{"compound": "CaBi2O6", "space_group": "P-31m, No. 162", "method": "r²SCAN", "electronic permittivity": 4.28, "ionic permittivity": 6.94, "refractive index": 2.07, "birefringence": 0.312, "reflectance below the gap": 0.121, "electronic polarisability [Å³ per formula unit]": 16.5}
{"compound": "SrCoSbO5", "space_group": "C2/c, No. 15", "method": "r2SCAN+U and HSE06", "electronic permittivity": 4.09, "ionic permittivity": 13.0, "refractive index": 2.02, "birefringence": 0.170, "reflectance below the gap": 0.115, "electronic polarisability [Å³ per formula unit]": 13.0}
{"compound": "Mg2MnWO6", "space_group": "R3, No. 146", "method": "HSE06, on the structure from r2SCAN+U", "electronic permittivity": 4.25}
{"compound": "MgCrO4", "space_group": "C2/m, No. 12", "method": "HSE06", "electronic permittivity": 3.18, "lowest optical vibration at Γ [cm⁻¹]": 62, "highest vibration at Γ, with the longitudinal shift [cm⁻¹]": 1125}
{"compound": "BaLa2MnSe5", "space_group": "I4/mcm, No. 140", "method": "HSE06", "electronic permittivity": 6.98, "refractive index": 2.64, "birefringence": 0.022, "reflectance below the gap": 0.203, "electronic polarisability [Å³ per formula unit]": 39.1}
{"compound": "Ca4Se3S", "space_group": "P4/mmm, No. 123", "method": "r2SCAN and r2SCAN+rVV10", "electronic permittivity": 4.99, "ionic permittivity": 5.96, "refractive index": 2.23, "birefringence": 0.002, "reflectance below the gap": 0.145, "electronic polarisability [Å³ per formula unit]": 27.3}
{"compound": "HfZr2S6", "space_group": "C2/m, No. 12", "method": "HSE06", "electronic permittivity": 7.20, "refractive index": 2.68, "birefringence": 0.736, "reflectance below the gap": 0.209, "electronic polarisability [Å³ per formula unit]": 32.9}
{"compound": "Ho2SiO4Se", "space_group": "Pbcm, No. 57", "method": "r²SCAN", "electronic permittivity": 4.77, "ionic permittivity": 13.9, "refractive index": 2.18, "birefringence": 0.027, "reflectance below the gap": 0.138, "electronic polarisability [Å³ per formula unit]": 14.7}
{"compound": "NbO2F", "space_group": "Cc, No. 9", "method": "HSE06", "electronic permittivity": 3.93, "refractive index": 1.98, "birefringence": 0.315, "reflectance below the gap": 0.109, "electronic polarisability [Å³ per formula unit]": 6.99}
{"compound": "CaTiSiO5", "space_group": "C2/c, No. 15", "method": "r²SCAN", "electronic permittivity": 4.11, "ionic permittivity": 70.3, "refractive index": 2.03, "birefringence": 0.213, "reflectance below the gap": 0.115, "electronic polarisability [Å³ per formula unit]": 11.2, "measured": "refractive index 1.9 (sphene (titanite), at 589 nm, least principal value); CaTiSiO5 (titanite, P21/c): size of the birefringence 0.12 (single crystal, natural gem)"}
{"compound": "Mg4B6O12Se", "space_group": "I-43m", "method": "r²SCAN", "electronic permittivity": 2.92, "ionic permittivity": 5.24, "refractive index": 1.71, "birefringence": 0.000, "reflectance below the gap": 0.069, "electronic polarisability [Å³ per formula unit]": 21.5}
{"compound": "B1 RbBr", "method": "HSE06", "electronic permittivity": 2.42, "refractive index": 1.56, "birefringence": 0.000, "reflectance below the gap": 0.047, "electronic polarisability [Å³ per formula unit]": 6.17, "measured": "electronic permittivity 2.33, refractive index 1.532 (at 2000 nm)"}
{"compound": "CaMnOSe", "space_group": "Cmc21, No. 36", "method": "r2SCAN and HSE06", "electronic permittivity": 4.66, "ionic permittivity": 5.20, "refractive index": 2.16, "birefringence": 0.125, "reflectance below the gap": 0.134, "electronic polarisability [Å³ per formula unit]": 10.2}
{"compound": "NbOBr3", "space_group": "P-421m, No. 113", "method": "HSE06", "electronic permittivity": 4.37, "refractive index": 2.09, "birefringence": 0.048, "reflectance below the gap": 0.124, "electronic polarisability [Å³ per formula unit]": 16.4}
{"compound": "CaC2O4", "space_group": "Pmna, No. 53", "method": "HSE06", "electronic permittivity": 2.16, "refractive index": 1.47, "birefringence": 0.129, "reflectance below the gap": 0.036, "electronic polarisability [Å³ per formula unit]": 7.28}
{"compound": "Rb2ZnP2Se6", "space_group": "P-1", "method": "r2SCAN and r2SCAN+rVV10", "electronic permittivity": 4.97, "ionic permittivity": 2.55, "refractive index": 2.23, "birefringence": 0.310, "reflectance below the gap": 0.145, "electronic polarisability [Å³ per formula unit]": 42.6}
{"compound": "Sr3Ta2O8", "space_group": "C2/c", "method": "HSE06", "electronic permittivity": 3.35, "refractive index": 1.83, "birefringence": 0.044, "reflectance below the gap": 0.086, "electronic polarisability [Å³ per formula unit]": 20.9}
{"compound": "Sc4O4S3", "space_group": "Amm2, No. 38", "method": "r²SCAN", "electronic permittivity": 6.92, "ionic permittivity": 21.4, "refractive index": 2.63, "birefringence": 0.716, "reflectance below the gap": 0.202, "electronic polarisability [Å³ per formula unit]": 24.7}
{"compound": "Ga3AlSe4", "space_group": "P63mc, No. 186", "method": "HSE06", "electronic permittivity": 6.41, "refractive index": 2.53, "birefringence": 0.334, "reflectance below the gap": 0.188, "electronic polarisability [Å³ per formula unit]": 30.3}
{"compound": "WO2F2", "space_group": "Pmc21, No. 26", "method": "HSE06", "electronic permittivity": 2.53, "refractive index": 1.59, "birefringence": 0.329, "reflectance below the gap": 0.052, "electronic polarisability [Å³ per formula unit]": 7.75}
{"compound": "Ba2HfO4", "space_group": "I4/mmm, No. 139", "method": "HSE06", "electronic permittivity": 3.87, "refractive index": 1.97, "birefringence": 0.021, "reflectance below the gap": 0.106, "electronic polarisability [Å³ per formula unit]": 13.7}
{"compound": "SnF4", "space_group": "I41/amd, No. 141", "method": "HSE06", "electronic permittivity": 2.41, "refractive index": 1.55, "birefringence": 0.070, "reflectance below the gap": 0.047, "electronic polarisability [Å³ per formula unit]": 4.51}
{"compound": "CsAuF4", "space_group": "Immm, No. 71", "method": "HSE06", "electronic permittivity": 2.42, "refractive index": 1.56, "birefringence": 0.164, "reflectance below the gap": 0.047, "electronic polarisability [Å³ per formula unit]": 8.70}
{"compound": "Hf3O3N2", "space_group": "Cmc21", "method": "r²SCAN", "electronic permittivity": 5.05, "ionic permittivity": 11.2, "refractive index": 2.25, "birefringence": 0.124, "reflectance below the gap": 0.147, "electronic polarisability [Å³ per formula unit]": 15.4}
{"compound": "Na2AgAs", "space_group": "Cmcm", "method": "r²SCAN", "electronic permittivity": 9.47, "ionic permittivity": 6.98, "refractive index": 3.08, "birefringence": 0.911, "reflectance below the gap": 0.260, "electronic polarisability [Å³ per formula unit]": 16.0}
{"compound": "BiI3", "space_group": "P-31m, No. 162", "method": "r2SCAN and r2SCAN+rVV10", "electronic permittivity": 6.09, "ionic permittivity": 7.34, "refractive index": 2.47, "birefringence": 0.335, "reflectance below the gap": 0.179, "electronic polarisability [Å³ per formula unit]": 25.8, "measured": "BiI3 (R-3): electronic permittivity 7.1 (in the basal plane), refractive index 3.13 (single crystal, at 1000 nm), size of the birefringence 0.22 (single crystal, at 1200 nm, 295 K, uniaxial negative)"}
{"compound": "Li2W2O7", "space_group": "P-1, No. 2", "method": "r²SCAN", "electronic permittivity": 3.48, "ionic permittivity": 5.87, "refractive index": 1.86, "birefringence": 0.204, "reflectance below the gap": 0.091, "electronic polarisability [Å³ per formula unit]": 14.7}
{"compound": "NiAl2O4", "space_group": "P4122, No. 91", "method": "HSE06", "electronic permittivity": 3.35, "refractive index": 1.83, "birefringence": 0.000, "reflectance below the gap": 0.086, "electronic polarisability [Å³ per formula unit]": 6.81, "measured": "NiAl2O4 (Fd-3m): refractive index 1.875 (at 589 nm)"}
{"compound": "inverse spinel CuGa2O4", "space_group": "Imma, No. 74", "method": "HSE06", "electronic permittivity": 3.98, "refractive index": 1.99, "birefringence": 0.077, "reflectance below the gap": 0.110, "electronic polarisability [Å³ per formula unit]": 8.50}
{"compound": "ZnSnAs2", "space_group": "I-42d, No. 122", "method": "r²SCAN", "remark": "a coarse k-mesh leaves it low", "electronic permittivity": 12.3, "measured": "electronic permittivity 13 (in the basal plane)"}
{"compound": "Zn8Si18O41(BO3)2", "space_group": "C2, No. 5", "method": "r²SCAN", "electronic permittivity": 2.40, "highest vibration at Γ, with the longitudinal shift [cm⁻¹]": 1436}
{"compound": "rutile-type PdF2", "method": "r2SCAN and HSE06", "electronic permittivity": 3.30, "ionic permittivity": 2.47, "refractive index": 1.82, "birefringence": 0.005, "reflectance below the gap": 0.084, "electronic polarisability [Å³ per formula unit]": 4.36}